Calculated properties

At the hybrid DFT (HSE06) level, Mo$_3$Na$_2$Te$_3$O$_{16}$ (C2) shows a calculated VBM–CBM gap of 3.72 eV. When Mo3Na2Te3O16 (C2) is measured, the band gap is 2.95 eV.
According to r2SCAN+rVV10, Cu3(SeO3)2F2 (C2/m) has an energy cost of exfoliation per unit area (ΔE$_{exf}$) of 23.3 meV Å⁻², an E$_{exf}$ of 48 meV/atom, an exfoliation energy of the unrelaxed monolayer of 35.8 meV Å⁻² and a monolayer E$_{vac}$ − E$_{VBM}$ of 5.53 eV.
At the G0W0 with the Wannier-Mott model (from r2SCAN) level, CsKTe3 (Cmc21) shows a G0W0-BSE energy of the first direct exciton of 1.28 eV.
At the hybrid DFT (HSE06) level, ZnHg$_2$PbF$_8$ (P2/m) shows a calculated VBM–CBM gap of 3.61 eV.
At the r2SCAN+U level, NiPbSr$_3$O$_6$ (R$\bar{3}$c) shows a conduction-band effective mass of 0.43 m0.
According to r2SCAN+rVV10, ScSe5 (Cmcm) has a NN Se–Se separation of 2.32 Å and a shortest Sc–Se bond length of 2.70 Å.
At the r2SCAN with HSE06 band edges level, a Lu/InGaP$_2$ (110) Schottky junction (remark: this method failed a lab check: a barrier's change between two contacts on one III–V crystal; this method failed a lab check: a barrier's change between two nitrides or other such compounds on Si or Ge) shows a φ$_{Bn}$ of 0.684 eV and a φ$_{Bp}$ of 1.05 eV.
At the r2SCAN+rVV10 level, Mn2GeSe4 (I-42m) (at 300 K) shows an ω at 50% κ$_{ph}$ accumulation (100 nm grains) of 39 cm⁻¹ and an ω at 90% κ$_{ph}$ accumulation (100 nm grains) of 88 cm⁻¹.
According to r2SCAN+rVV10, C$_{12}$H$_8$MoN$_2$O$_4$Zn (P2$_1$/m) has a bandgap pressure coefficient α$_P$ of -182 meV/GPa, a calculated change in band gap per unit volumetric strain of 3.84 eV, a calculated derivative of the smallest direct gap with respect to ln V of 3.04 eV and a modulus of hydrostatic compression of 21.1 GPa.
At the r2SCAN + spin-orbit coupling level, holes in ordered ZnTe$_{0.2}$Se$_{0.8}$ (R3m) (remark: The undoped crystal's own electrons and holes change the coefficient by 10 μV/K or more up to 10¹⁸ per cm³ at 900 K, and the second set's often at heavier doping and lower temperature too. Those values hang on the gap, and on giving electrons and holes the same relaxation time. r2SCAN usually makes a gap too narrow. HSE06 gives these bands a gap of 1.17 eV) shows a maximum S²σ/τ at 300 K of 3.1 ×10¹⁰ W/(m K² s), a maximum S²σ/τ at 600 K of 5.3 ×10¹⁰ W/(m K² s) and a maximum S²σ/τ at 900 K of 7.4 ×10¹⁰ W/(m K² s).
According to r2SCAN shifted to the HSE06 gap, InPd$_2$Hf$_2$Sb (I$\bar{4}$2d) has an ordinary index n$_o$ at 589 nm (E ⊥ c) of 4.59 and a c-axis refractive index at 589 nm of 5.03.
At the r2SCAN+U level, CsTl2NpI8 (P-1) shows a Tl 6s partial density of states at the Fermi level per eV per Tl atom of 0.001, a Tl 6p partial density of states at the Fermi level per eV per Tl atom of 0.004, a Np 6d partial density of states at the Fermi level per eV per Np atom of 0.001, a Np 5f partial density of states at the Fermi level per eV per Np atom of 0.084 and an I 5p partial density of states at the Fermi level per eV per I atom of 0.062.
At the r2SCAN+U level, Np$_3$CuTl$_2$O$_{12}$ (P$\bar{1}$) shows a size of the spin moment per copper atom with spin-orbit interaction included of 0.69 μB and a total spin magnetic moment with spin-orbit coupling of 1.93 μB per formula unit.
At the r2SCAN+rVV10 level, W$_3$NbTe$_6$Se$_2$ (Pmm2) shows a DOS at E$_F$ of 0.30 per eV per atom.
At the hybrid DFT (HSE06) level, BiGa2AlO6 (C2/c) shows a calculated VBM–CBM gap of 4.23 eV.
At the r2SCAN+rVV10 level, Zr$_2$UTl$_2$Se$_6$ (C2/m) shows a 6s-projected electron count per Tl site in the occupied bands of 1.9, an occupied Tl 6s band centre relative to E$_F$ of -5.96 eV, a 6p-projected electron count per Tl site in the occupied bands of 0.9, a 6d-projected electron count per U site in the occupied bands of 2.3, a 5f-projected electron count per U site in the occupied bands of 3.0 and an occupied U 5f band centre relative to E$_F$ of -1.02 eV.
At the r2SCAN+rVV10 with HSE06 band edges level, a Zr$_\text{i}$ center in ZrS$_2$ (R$\bar{3}$m) (in the growth that favours it most) (remark: further charges may be stable; Its formation energy is below zero at every Fermi level, so either the crystal takes up this defect in bulk, or a competing phase that would limit it isn't listed) shows a defect formation energy at the valence band maximum (q = +4) of -6.88 eV.
According to r2SCAN+D3(BJ), C4H6O4 (P21/c) has a volume per atom of 9.1 Å³ per atom. In experiments on it, the volume is 8.82 Å³/atom (260 K, diffraction).
At the r2SCAN+rVV10 level, GaNa$_3$Se$_3$ (P2$_1$/c) shows a 4s-projected electron count per Ga site in the occupied bands of 1.0, a barycentre of the filled part of the Ga 4s band referenced to the valence band edge E$_v$ of -6.78 eV, a 4p-projected electron count per Ga site in the occupied bands of 1.9, a 4p-projected electron count per Se site in the occupied bands of 4.9 and a barycentre of the filled part of the Se 4p band referenced to the valence band edge E$_v$ of -1.28 eV.
At the DFT (r2SCAN) level, Ga$_4$In$_3$ (Pbcm) shows a volume per atom of 21.8 Å³ per atom.
According to r2SCAN+rVV10 with HSE06 band edges, monolayer HfS2 on TiN(110) (remark: this method failed a lab check: a barrier's change between two contacts, against spectra) has a φ$_{Bn}$ of 0.230 eV and a φ$_{Bp}$ of 1.82 eV.
At the a learned potential, on a structure that the potential relaxed and DFT didn't level, SeO$_2$ (Pna2$_1$) shows a volume after relaxation with a machine-learning interatomic potential instead of DFT of 14.42 Å³ per atom, a MLFF formation energy E$_{form}$ of the MLFF-optimised structure without DFT re-optimisation of -0.771 eV atom⁻¹ and a ΔE$_{MLIP}$ vs. competing phases (MLIP-relaxed, not DFT-relaxed) of 26 meV/atom. In experiments on SeO2 (P42/mbc), the volume is 14.58 Å³/atom (139 K, diffraction) and the formation enthalpy is -230 kJ/mol (298 K).
According to DFT (r2SCAN), Zn$_3$Ni$_4$Nb (R$\bar{3}$m) has a shortest Ni–Zn bond length of 2.45 Å and a shortest Nb–Ni bond length of 2.49 Å.
According to PBEsol+DMFT, Co2P2O7 (P21/c) (remark: not the ground state) has a largest paramagnetic-state d-shell local moment at long times of 2.913 μB and a max. instantaneous d moment of 2.929 μB.
At the r2SCAN + spin-orbit coupling level, holes in Mg$_3$TeO$_6$ (R$\bar{3}$) (remark: The holes are so heavy that they may hop rather than move in bands, which the calculation assumes) shows a 600 K Seebeck coefficient when doped to 1e+18 carriers per cubic centimeter of 824 uV/K, a 600 K Seebeck coefficient when doped to 1e+19 carriers per cubic centimeter of 626 uV/K, a 600 K Seebeck coefficient when doped to 1e+20 carriers per cubic centimeter of 427 uV/K and a 600 K Seebeck coefficient when doped to 1e+21 carriers per cubic centimeter of 227 uV/K.
At the r2SCAN + spin-orbit coupling level, ordered Mg$_{0.5}$Cd$_{0.5}$SnP$_2$ (I$\bar{4}$) shows an intrinsic electrical conductivity in the a direction divided by the relaxation time at 900 K of 0.0012 ×10¹⁸ per Ω m s and an undoped electrical conductivity over relaxation time along the c axis at 900 K of 0.0011 ×10¹⁸ per Ω m s.
At the DFT (r2SCAN) level, InNb$_8$ (I4/mmm) shows an EFG tensor eigenvalue V$_{zz}$ for In of 2.21 ×10²¹ V/m², an asymmetry parameter of the electric field gradient at In of 0.00, an absolute value of the nuclear quadrupole coupling constant of indium of 41.3 MHz and a highest zero-field quadrupole resonance frequency of the In nuclei of 6.88 MHz.
At the hybrid DFT (HSE06) level, a K$_\text{Ba}$ center in ZrBa$_2$S$_4$ (I4/mmm) (remark: The perfect crystal gains by a distortion that a defect or a carrier set off in another calculation, so it is probably unstable at 0 K, and these numbers are for the undistorted form) shows a charge-state transition level (+/-) referenced to the VBM of 0.70 eV and a charge-state transition level (+/-) under the CBM of 0.66 eV.
According to DFT (PBEsol), Mg2TiVN4 (I-4m2) has a net spin moment of 0.00 μB/atom.
At the DFT (r2SCAN) level, AuCaSi$_2$ (P2$_1$/m) shows an elastic stiffness C11 of 141 GPa, an elastic stiffness C12 of 53.0 GPa, an elastic stiffness C13 of 43.4 GPa, an elastic stiffness C22 of 165 GPa, an elastic stiffness C23 of 63.8 GPa and an elastic stiffness C33 of 174 GPa.
According to DFT (r2SCAN), Sc3CuGa2 (P4/mmm) has a real part of the dielectric function at 633 nm of 1.8 and an optical dielectric constant (imaginary part, 633 nm) of 24.
According to r2SCAN+rVV10, AgSn2Se4 (I-4) has a mean Ag Bader volume of 23.3 Å3, a mean Sn Bader volume of 23.6 Å3 and a mean Se Bader volume of 31.3 Å3.